Task: estimate the r2SCAN result for Mn3CoRh2As3 in No. 38.
Answer: largest atomic magnetic moment 3.91 μ_B, magnetization 0.93 T, absolute value of the spin polarization at E_F 4 % and energetic preference for ferromagnetism over the lowest-lying alternative ordering 10 meV per magnetic atom

Task: estimate the r2SCAN+rVV10 result for Cr2Te2Cl in No. 62.
Answer: largest atomic magnetic moment 3.58 μ_B, magnetization 0.69 T, absolute value of the spin polarization at E_F 100 % and energetic preference for ferromagnetism over the lowest-lying alternative ordering 12 meV per magnetic atom

Q: What does r2SCAN give for potassium tetrafluoropalladate(II) in No. 139?
A: The largest atomic magnetic moment is 1.25 μ_B, the magnetization is 0.00 T and the energetic preference for ferromagnetism over the lowest-lying alternative ordering is -368 meV per magnetic atom.

Q: What does r2SCAN give for K2AuBr4 in No. 123?
A: The largest atomic magnetic moment is 0.33 μ_B, the magnetization is 0.00 T and the energetic preference for ferromagnetism over the lowest-lying alternative ordering is -63 meV per magnetic atom.

Q: What does r2SCAN+rVV10 give for Cs2CoI4 in No. 62?
A: The largest atomic magnetic moment is 2.44 μ_B, the magnetization is 0.00 T and the energetic preference for ferromagnetism over the lowest-lying alternative ordering is -6 meV per magnetic atom.

Q: What does r2SCAN give for CsCuF3 in No. 140?
A: The largest atomic magnetic moment is 0.71 μ_B and the magnetization is 0.00 T.

Task: estimate the r2SCAN result for Ca6NiAl2 in No. 71.
Answer: largest atomic magnetic moment 0.16 μ_B, magnetization 0.02 T and energetic preference for ferromagnetism over the lowest-lying alternative ordering 62 meV per magnetic atom

Q: What does r2SCAN+rVV10 give for TlMn2Cr2O8 in No. 63 (remark: the magnetic order is undecided)?
A: The largest atomic magnetic moment is 2.59 μ_B, the magnetization is 0.68 T, the absolute value of the spin polarization at E_F is 100 % and the energetic preference for ferromagnetism over the lowest-lying alternative ordering is 1.6 meV per magnetic atom.

In experiments on CaCr2O4 (Pnma), the ordered moment is 2.88 μB (for Cr, 1.5 K, neutron powder diffraction).
Task: estimate the r2SCAN result for calcium chromite in No. 11.
Answer: largest atomic magnetic moment 2.39 μ_B, magnetization 0.00 T and energetic preference for ferromagnetism over the lowest-lying alternative ordering -59 meV per magnetic atom

Task: estimate the r2SCAN result for TmTl9 in No. 123 (remark: 4f moments left out; the magnetic order is undecided).
Answer: largest atomic magnetic moment 0.18 μ_B, magnetization 0.01 T, absolute value of the spin polarization at E_F 3 % and energetic preference for ferromagnetism over the lowest-lying alternative ordering 0.0 meV per magnetic atom

Q: What does r2SCAN+rVV10 give for cesium trichlorotitanate(III) in No. 63?
A: The largest atomic magnetic moment is 1.35 μ_B and the magnetization is 0.00 T.

Q: What does r2SCAN give for dicobalt phosphide in No. 129?
A: The largest atomic magnetic moment is 1.09 μ_B, the magnetization is 0.00 T, the absolute value of the spin polarization at E_F is 0.0 % and the energetic preference for ferromagnetism over the lowest-lying alternative ordering is -20 meV per magnetic atom.

When La2CuO4 (Cmce) is measured, the ordered moment is 0.5 μB (for Cu, approximate value).
Task: estimate the HSE06 result for T-lanthanum copper oxide in No. 139.
Answer: largest atomic magnetic moment 0.68 μ_B, magnetization 0.00 T and energetic preference for ferromagnetism over the lowest-lying alternative ordering -180 meV per magnetic atom

Task: estimate the r2SCAN result for Na2MnH2O in No. 160.
Answer: largest atomic magnetic moment 3.48 μ_B, magnetization 0.00 T and energetic preference for ferromagnetism over the lowest-lying alternative ordering -227 meV per magnetic atom

Q: What does r2SCAN give for GdScF6 in No. 225 (remark: the magnetic order is undecided)?
A: The largest atomic magnetic moment is 6.84 μ_B, the magnetization is 0.54 T and the energetic preference for ferromagnetism over the lowest-lying alternative ordering is 0.0 meV per magnetic atom.

Task: estimate the r2SCAN+U result for Li2CrCl4 in No. 12.
Answer: largest atomic magnetic moment 3.45 μ_B, magnetization 0.00 T and energetic preference for ferromagnetism over the lowest-lying alternative ordering -8 meV per magnetic atom

Task: estimate the r2SCAN+rVV10 result for ScCrN2 in No. 69.
Answer: largest atomic magnetic moment 2.33 μ_B, magnetization 0.00 T and energetic preference for ferromagnetism over the lowest-lying alternative ordering -151 meV per magnetic atom

Task: estimate the r2SCAN result for TiRhH in No. 123.
Answer: largest atomic magnetic moment 0.41 μ_B, magnetization 0.00 T, absolute value of the spin polarization at E_F 0.0 % and energetic preference for ferromagnetism over the lowest-lying alternative ordering -11 meV per magnetic atom

Q: What does r2SCAN+U give for SrCaMn2O6 in No. 121?
A: The largest atomic magnetic moment is 2.52 μ_B, the magnetization is 0.00 T and the energetic preference for ferromagnetism over the lowest-lying alternative ordering is -43 meV per magnetic atom.

Task: estimate the r2SCAN result for La2NiC2 in No. 139.
Answer: largest atomic magnetic moment 0.75 μ_B, magnetization 0.00 T, absolute value of the spin polarization at E_F 0.0 % and energetic preference for ferromagnetism over the lowest-lying alternative ordering -51 meV per magnetic atom

When YTiO3 (Pnma) is measured, the ordered moment is 0.753 μB (for Ti, 2 K, neutron powder diffraction) and the saturation moment per atom is 0.16 μB (orthorhombic GdFeO3-type perovskite, single crystal, magnetometry).
Q: What does r2SCAN+U give for orthorhombic YTiO3?
A: The largest atomic magnetic moment is 0.68 μ_B, the magnetization is 0.20 T and the energetic preference for ferromagnetism over the lowest-lying alternative ordering is 5 meV per magnetic atom.

Task: estimate the r2SCAN result for Mn2RhZn in No. 139.
Answer: largest atomic magnetic moment 3.87 μ_B, magnetization 0.00 T, absolute value of the spin polarization at E_F 0.0 % and energetic preference for ferromagnetism over the lowest-lying alternative ordering -55.9 meV per magnetic atom

Task: estimate the r2SCAN result for LuTl2 in No. 139.
Answer: largest atomic magnetic moment 0.17 μ_B, magnetization 0.05 T, absolute value of the spin polarization at E_F 19 % and energetic preference for ferromagnetism over the lowest-lying alternative ordering 12 meV per magnetic atom

Q: What does r2SCAN give for Ho3NiGe2 in No. 62 (remark: 4f moments left out)?
A: The largest atomic magnetic moment is 0.08 μ_B, the magnetization is 0.07 T and the absolute value of the spin polarization at E_F is 2 %.